In experiments on C (Fd-3m), the band gap is 5.47 eV (diamond, undoped). According to r2SCAN0, C [Fd-3m] has a calculated E_gap of 6.20 eV.
At the LDA level, monoclinic Y2Ba2O5 [P21/c, monoclinic] shows an electron effective mass m* of 0.48 m0.
At the r²SCAN level, BaSr3Ag4 [Pm] shows a volume per atom of 32.7 Å³ per atom.
At the HSE level, tetragonal BSi2As [I-42d, tetragonal] shows a volume per atom of 16.1 Å³ per atom.
According to r2SCAN+rVV10, rhombohedral ordered MgSe0.75S0.25 [R-3m, rhombohedral] has a total magnetic moment per atom of 0.00 μ_B/atom.
According to r²SCAN, RaPb(BO3)2 [R-3] has a magnitude of the B quadrupole coupling constant of 2.64 MHz, a highest NQR transition frequency for B of 1.32 MHz, a V_zz(O) of 8.19 ×10²¹ V/m², an oxygen electric field gradient (EFG) asymmetry parameter of 0.92, a magnitude of the O quadrupole coupling constant of 5.07 MHz and a highest NQR transition frequency for O of 1.36 MHz.
At the r2SCAN+U level, AlV2O4 [C2/m] shows a mass density of 4.53 g cm⁻³, an energy above the convex hull of competing phases of -48 meV per atom and a total density of states (TDOS) at E_F of 0.06 per eV per atom.
As measured, VS2 (P-3m1) has a highest zone-centre phonon of 390 cm⁻¹ (powder, 5 K, far-infrared absorption in a CsI pellet). According to rVV10, rhombohedral vanadium disulfide (VS2) [R-3m, rhombohedral] (remark: not the ground state; doubtful; without LO-TO splitting) has a highest-frequency Γ mode without LO–TO splitting of 414 cm^-1.
At the r²SCAN level, Ti6VIn [R-3m] shows a Bader partial charge averaged over Ti sites of 0.46 e, a Bader partial charge averaged over V sites of -1.05 e and a Bader partial charge averaged over In sites of -1.68 e.
According to r²SCAN, tetragonal Cu2AgSbSe4 [I-42m, tetragonal] has a F_vib(50 K) of 22 meV per atom, a F_vib(100 K) of 15 meV per atom, a F_vib(200 K) of -12 meV per atom, a F_vib(298 K) of -50 meV per atom, a F_vib(600 K) of -212 meV per atom and a F_vib(1000 K) of -486 meV per atom.
According to r2SCAN+rVV10, monoclinic C12H10Br6CuN2O2 [P21/c, monoclinic] has a magnetic moment on the copper atom of 0.63 Bohr magnetons and a magnetic moment on the oxygen atom of 0.06 Bohr magnetons.
According to r²SCAN, tetragonal ZnMg2AsN [P4/mmm, tetragonal] has a V_zz(N) of 4.80 ×10²¹ V/m², a nitrogen electric field gradient (EFG) asymmetry parameter of 0.00, a magnitude of the N quadrupole coupling constant of 2.37 MHz and a highest NQR transition frequency for N of 1.78 MHz.
At the r²SCAN level, tetragonal Rh4NiMg5 [P4/mmm, tetragonal] (remark: metallic, and in good metals electrons carry most of the heat) shows a K/G of 1.90, a v_l of 5.52 km/s, a shear wave velocity of 3.07 km/s, a mean sound velocity v_m of 3.42 km/s, a Debye temperature of 416 K and a κ_L,min of 1.1 W/m·K.
At the r²SCAN level, monoclinic FeSc3Ge3 [C2/m, monoclinic] shows a V_zz(Fe) of -2.43 ×10²¹ V/m² and an iron electric field gradient (EFG) asymmetry parameter of 0.77.
According to r2SCAN+rVV10, rhombohedral Sr2AsCl [R-3m, rhombohedral] (under biaxial strain of +1% in the (0001) plane) has a total energy per atom referenced to zero strain of 1.300 meV per atom and a mean biaxial stress (tension positive) of 0.673 GPa.
According to r²SCAN, monoclinic Ta2Hf2C3 [C2/m, monoclinic] has a bare intraband plasma frequency ħω_p of 3.59 eV, a lowest bare plasma energy over all polarisations of 2.81 eV, a lowest bulk plasmon energy of 21.87 eV, a percentage of solar radiation absorbed by an opaque slab of 46 %, a VLT (10 nm film) of 28 % and a spectral width of the hyperbolic regime of 0.00 eV.